HSE06 predicts that C$_{12}$H$_{20}$CuN$_{12}$Na$_{2}$O$_{18}$ in P-1 has a size of the largest magnetic moment inside any copper atomic sphere of 0.74 μ_B. SCAN+rVV10 gives InHf$_{3}$Ti$_{12}$ in Imm2 a calculated band-gap energy of 0.00 eV. Boltzmann equation in the hybrid HSE06 gives FeSrN$_{2}$ in P-1 (remark: without scattering by spins) a ratio of κ$_{L}$ along the most conductive direction to that along the least conductive at 300 K (Boltzmann transport, HSE06) of 1.45, a lowest principal lattice thermal conductivity (LTC) at 300 K from an HSE06 phonon BTE calculation of 2.20 W/(m·K), a direction-averaged lattice thermal conductivity κ$_{lat}$ at 300 K from the HSE06 phonon BTE of 2.72 W/(m·K) and an average lattice thermal conductivity at 300 K for a grain size of 50 nm (HSE06) of 1.9 W/(m·K). r²SCAN predicts that Tb4Co2C3 in P2/m has an elastic constant C$_{11}$ of 170 GPa, an elastic constant C$_{12}$ of 48.4 GPa, an elastic constant C$_{13}$ of 63.8 GPa, an elastic constant C$_{22}$ of 257 GPa, an elastic constant C$_{23}$ of 42.7 GPa and an elastic constant C$_{33}$ of 145 GPa. r²SCAN gives Ga$_{2}$Pt$_{8}$Fe in C2/m a Fe 3d partial density of states at the Fermi level per eV per Fe atom of 0.69, a Pt 5d partial density of states at the Fermi level per eV per Pt atom of 0.73, a Ga 4s partial density of states at the Fermi level per eV per Ga atom of 0.071 and a Ga 4p partial density of states at the Fermi level per eV per Ga atom of 0.21. MVS gives C$_{18}$H$_{12}$N$_{4}$ in P-1 a calculated band-gap energy of 1.88 eV. r²SCAN gives NbAs2 in C2/m (+1% biaxial strain in the (001) plane) a unit-cell parameter a of 9.467 angstrom, a length of lattice vector b of 3.452 angstrom, a c lattice constant of 7.831 angstrom, a calculated density of 7.270 g/cm³, a nearest-neighbor distance averaged over all atoms of 2.623 angstrom and a shortest bond length from As to its first coordination sphere of 2.461 angstrom. Experimentally, NbAs2 (C2/m) has a = 9.354, b = 3.381, c = 7.799 Å (on the paper's own axes). Experimentally, unstrained NbAs2 (monoclinic, C2/m) has a density of 7.41 g/cm³. PET-OMAD-S (machine-learned potential) gives stannite Cu2CdGeSe4 in I-42m (-1.2% biaxial strain in the (001) plane) a softest optical mode frequency at q = 0 (negative if unstable) of 47.12 cm⁻¹. PBEsol predicts that InAuLi$_{2}$Cl$_{6}$ in R3 has a static ε$_{r}$ of 10.3. r²SCAN+rVV10 shifted to the HSE06 gap predicts that silicon diselenide in I4/mcm has a calculated absorption edge offset above E$_{g}$ of 1.21 eV, a photon energy hν at the 10 per micron onset of direct absorption of 4.03 eV, a direct absorption coefficient at 589 nm of 0.00 per μm and a maximum theoretical PV efficiency for a 0.5-micrometer-thick absorber (direct absorption only) of 0.7 %. PBEsol gives Al$_{3}$GaInN$_{5}$ in R3m (+3% biaxial strain in the (0001) plane) a softest optical mode frequency at q = 0 (negative if unstable) of 75.56 cm⁻¹, an average κ$_{L}$ at 300 K of 56.41 W/(m·K), a lattice thermal conductivity perpendicular to the c axis at 300 K of 73.29 W/(m·K) and an average κ$_{L}$ at 300 K (isotopically pure) of 57.53 W/(m·K). r²SCAN shifted to the HSE06 gap gives MgBiF$_{6}$ in P-31c a n$_{∞}$ of 1.86, an electronic part of the relative permittivity (ε$_{el}$) of 3.46, a n at 589 nm of 1.23, a double refraction at long wavelengths of 0.168, a birefringence (λ = 589 nm) of 0.453 and a photon energy hν at the 1 per micron onset of direct absorption of 1.58 eV. r²SCAN gives the (10-13) TaMgN$_{2}$ surface in P6$_{3}$/mmc a work function of 3.58 eV. r²SCAN predicts that silicon carbide in P6$_{3}$mc has a shear modulus μ of 203 GPa, a Young's modulus E of 469 GPa, a Poisson's ratio of 0.16, a calculated density of 3.22 g/cm³, a bulk modulus of elasticity of 228 GPa and an A^U of 0.12. As measured, SiC (4-layer polytype, P63mc) has a density of 3.2 g/cm³ (ceramic, sintered, mixed 4H/6H, powder with 1.69 wt% O). As measured, SiC (phase not stated) has a shear modulus of 179 GPa (ceramic, 293 K, sintered), a Young's modulus of 400 GPa (whisker) and a bulk modulus of 213.1 GPa (ceramic, hot-pressed, sample density 3.177 g/cm3, ultrasonic). As measured, SiC (α, wurtzite, P63mc) has a Poisson's ratio of 0.16. r²SCAN+rVV10 gives amorphous 68ZnO·20WO$_{3}$·12GeO$_{2}$ (remark: a learned potential made the glass) a κ$_{min}$ (Cahill-Pohl, 300 K) of 0.80 W/(m·K), a high-temperature minimum thermal conductivity (Cahill model) of 0.87 W/(m·K), a longitudinal sound velocity of 4.22 km/s and a transverse acoustic velocity of 2.16 km/s. revPBE predicts that sapphire (aluminum oxide) has a C33 of 439 GPa, a C44 of 124 GPa and a C66 of 145 GPa. In experiments on Al2O3 (R-3c), the C33 is 498 GPa (corundum, single crystal, 293 K, ultrasonic), the C44 is 147.4 GPa (sapphire, single crystal, 293 K, synthetic, ultrasonic) and the C66 is 167 GPa (trigonal, single crystal). HSE06 with spin–orbit coupling predicts that marcasite-type iron diphosphide has a thermopower of the undoped material at 900 K assuming DOS-proportional scattering of -2 μV K⁻¹. PBEsol+DMFT gives Pt$_{5}$Pd$_{4}$Fe$_{4}$ in I4/m a maximum long-time d-shell magnetic moment in the paramagnetic phase of 2.816 μ_B and a maximum equal-time d-shell moment of 2.974 μ_B. r²SCAN shifted to the HSE06 gap gives ZnRb$_{4}$H$_{6}$ in Cm a photon energy hν at the 1 per micron onset of direct absorption of 4.20 eV, a calculated absorption edge offset above E$_{g}$ of 0.09 eV, a photon energy hν at the 10 per micron onset of direct absorption of 4.37 eV, a direct absorption coefficient at 589 nm of 0.00 per μm and a maximum theoretical PV efficiency for a 0.5-micrometer-thick absorber (direct absorption only) of 0.0 %. r²SCAN gives PaMnNaS$_{4}$ in Imma an E$_{hull}$ of 43 meV per atom, a crystal binding energy relative to isolated atoms of 4.74 eV per atom, a calculated density of 4.31 g/cm³ and a formation energy per atom including spin-orbit coupling of -1.529 eV per atom. r²SCAN gives Mn$_{3}$As$_{2}$ in Cmc2$_{1}$ a heat of formation of -0.40 eV per atom. r²SCAN predicts that Sr3InRhO6 in R-3c, rhombohedral has an avg. on-site spring constant k of Sr of 120 N/m, an avg. on-site spring constant k of In of 247 N/m, an avg. on-site spring constant k of Rh of 536 N/m and an avg. on-site spring constant k of O of 158 N/m. PET-OMat-S+D3(BJ) (machine-learned potential) predicts that Mg3Hg3Se5Te in P3m1 has a heat of formation of -0.64 eV per atom. r²SCAN predicts that TlCdO$_{5}$P in C2/c has a splitting of the top two valence bands of 0.36 eV. r²SCAN gives Ag2MgGaS4 in I-4 a bulk modulus B$_{0}$ of 63 GPa. r²SCAN+U gives MgV4O10 in P-1 a shear modulus μ of 25.3 GPa, a Young's modulus E of 65.3 GPa, a Poisson's ratio of 0.29, a calculated density of 3.09 g/cm³, a bulk modulus of elasticity of 30.2 GPa and an A^U of 6.7. r²SCAN+rVV10 with HSE06 band edges predicts that Si vacancy in GeSiS3 in P21/c (in the growth that favours it most) (remark: further charges may be stable) has an E$_{f}$(q = 0, E$_{F}$ = E$_{VBM}$) of 2.51 eV, an E$_{f}$(q = -1, E$_{F}$ = E$_{VBM}$) of 3.50 eV, an E$_{f}$(q = -2, E$_{F}$ = E$_{VBM}$) of 4.54 eV and an E$_{f}$(q = -4, E$_{F}$ = E$_{VBM}$) of 8.59 eV. r²SCAN with spin–orbit coupling predicts that SnPdS in Pca2$_{1}$ (remark: The undoped crystal's own electrons and holes change the coefficient by 10 μV/K or more up to 10¹⁹ per cm³ at 300 K, up to 10²⁰ at 600 K and up to 10²⁰ at 900 K, and the second set's often at heavier doping and lower temperature too. Those values, of which some even have their sign reversed, hang on the gap, and on giving electrons and holes the same relaxation time. r2SCAN usually makes a gap too narrow. HSE06 gives these bands a gap of 0.33 eV) has an intrinsic c-axis conductivity per unit relaxation time (σ$_{c}$/τ) at T = 300 K of 0.14 ×10¹⁸ per Ω m s, an intrinsic c-axis conductivity per unit relaxation time (σ$_{c}$/τ) at T = 600 K of 2.1 ×10¹⁸ per Ω m s and an intrinsic c-axis conductivity per unit relaxation time (σ$_{c}$/τ) at T = 900 K of 6.7 ×10¹⁸ per Ω m s. r²SCAN gives orthorhombic TiEu$_{2}$O$_{5}$ (at 300 K) a median velocity of phonons carrying heat along the best-conducting direction of 2.6 km/s and a median relaxation time of heat-carrying phonons along the highest-κ direction of 15 ps. r²SCAN gives NaGa2VO6 in C2/c a mean net atomic charge of Na from Bader analysis of 0.90 e, a mean net atomic charge of Ga from Bader analysis of 2.00 e, a mean net atomic charge of V from Bader analysis of 2.28 e and a mean net atomic charge of O from Bader analysis of -1.20 e. r²SCAN predicts that Sr4Tl2N in I41/amd has a spectral width of the hyperbolic regime of 0.17 eV and an avg. Im ε$_{inter}$ for λ from 800 to 2500 nm of 15. r²SCAN+U gives Fe3VSb2(PO4)6 in P1 a mean net atomic charge of Fe from Bader analysis of 2.06 e, a mean net atomic charge of V from Bader analysis of 2.12 e, a mean net atomic charge of Sb from Bader analysis of 2.10 e, a mean net atomic charge of P from Bader analysis of 3.89 e and a mean net atomic charge of O from Bader analysis of -1.49 e.